Calculated properties

* Hf2CrRh [P4/mmm, #123]: DFT (r2SCAN) electronic DOS in a window of about ±0.2 eV centered on the Fermi energy 0.540 states/eV per atom, mean carrier speed at the Fermi energy 3.811 10⁵ m/s, DOS spin polarization near EF -49.54 %, maximum site-projected spin moment 1.756 Bohr magnetons
* Hf2S2SeTe [P3m1]: hybrid DFT (HSE06) electronic DOS in a window of about ±0.2 eV centered on the Fermi energy 0.153 states/eV per atom
* WRu3NiSi5 [P4mm, #99]: DFT (PBEsol) electronic DOS in a window of about ±0.2 eV centered on the Fermi energy 0.453 states/eV per atom
* fct FePt: AM05 electronic DOS in a window of about ±0.2 eV centered on the Fermi energy 0.641 states/eV per atom, mean carrier speed at the Fermi energy 5.175 10⁵ m/s, DOS spin polarization near EF -38.03 %, maximum site-projected spin moment 2.838 Bohr magnetons [observed: ordered moment 2.8 μB (for Fe, by neutron diffraction, on a bulk sample)]
* Ti4SiC2As [P-6m2]: DFT-LDA electronic DOS in a window of about ±0.2 eV centered on the Fermi energy 0.449 states/eV per atom
* Tl5AuO2Se [P4/mmm, #123]: DFT (r2SCAN) electronic DOS in a window of about ±0.2 eV centered on the Fermi energy 0.167 states/eV per atom
* Ti4Pt2Si3Ge [Amm2, #38]: hybrid DFT (HSE06) electronic DOS in a window of about ±0.2 eV centered on the Fermi energy 0.366 states/eV per atom
* PdSi [Pm-3m, #221], at 3 GPa: DFT (PBEsol) (remark: doubtful: two programs disagree under PBEsol) electronic DOS in a window of about ±0.2 eV centered on the Fermi energy 0.322 states/eV per atom, mean carrier speed at the Fermi energy 9.542 10⁵ m/s, ΔH relative to Pnma 253.5 meV atom⁻¹
* YPt2Ge2 [P4/nmm, #129], at 12 GPa: rev-vdW-DF2 electronic DOS in a window of about ±0.2 eV centered on the Fermi energy 0.412 states/eV per atom
* CaF2-type FeSi2, under biaxial strain of -0.5% in the (111) plane: r2SCAN-L electronic DOS in a window of about ±0.2 eV centered on the Fermi energy 0.881 states/eV per atom, mean carrier speed at the Fermi energy 4.046 10⁵ m/s, energy relative to the unstrained structure 0.410 meV atom⁻¹, mean in-plane normal stress in the tension-positive convention -0.880 GPa
* L11 PtCu: SCAN electronic DOS in a window of about ±0.2 eV centered on the Fermi energy 0.414 states/eV per atom, mean carrier speed at the Fermi energy 7.556 10⁵ m/s
* HfZrV2Si2 [I4mm]: DFT (PBEsol) electronic DOS in a window of about ±0.2 eV centered on the Fermi energy 0.549 states/eV per atom, GH 71.84 GPa, Hill-averaged Young's modulus 188.7 GPa, elastic stiffness c11 208.4 GPa, elastic stiffness c12 185.4 GPa, elastic stiffness c13 97.82 GPa